Simulation summary

## rhombohedral Ti2TaAu3C2 (space group R-3m, rhombohedral)
r2SCAN results
V/N: 14.3 A^3/atom

## monoclinic ordered K0.5Na0.5ScCl4 (space group P2/m, monoclinic)
r²SCAN+rVV10 results
V/N: 26.1 A^3/atom

## monoclinic La3Ru2In3 (space group C2/m, monoclinic)
r2SCAN results
V/N: 25.8 A^3/atom

## monoclinic Sc2Si2O7 (space group P2_1/c, monoclinic)
r2SCAN results
V/N: 11.7 A^3/atom
observed: Sc2Si2O7 (C2/m): volume = 11.47 Å³/atom (diffraction)

## NiPd7B4 (space group Cm), -0.8% uniaxial strain along [001]
PBEsol results
V/N: 12.1 A^3/atom

## monoclinic C13H10BrNO (space group P2_1, monoclinic)
r²SCAN+rVV10 results
V/N: 10.0 A^3/atom

## hexagonal LiTaO2 (space group P6_3/mmc, hexagonal)
r2SCAN results
V/N: 9.5 A^3/atom

## orthorhombic La4Cu3Ge (space group Pmm2, orthorhombic), ε_biax = +0.8% in the (001) plane
PBEsol results
V/N: 24.2 A^3/atom

## PtAg2 (space group P-3m1)
r2SCAN results
V/N: 16.3 A^3/atom

## trigonal TiSi3C4 (space group P3m1, trigonal)
PBEsol results
V/N: 10.9 A^3/atom

## rhombohedral AgSnTeSe (space group R-3m, rhombohedral)
r²SCAN+rVV10 results
V/N: 26.8 A^3/atom

## triclinic AgAu5 (space group P-1, triclinic)
PBEsol results
V/N: 16.9 A^3/atom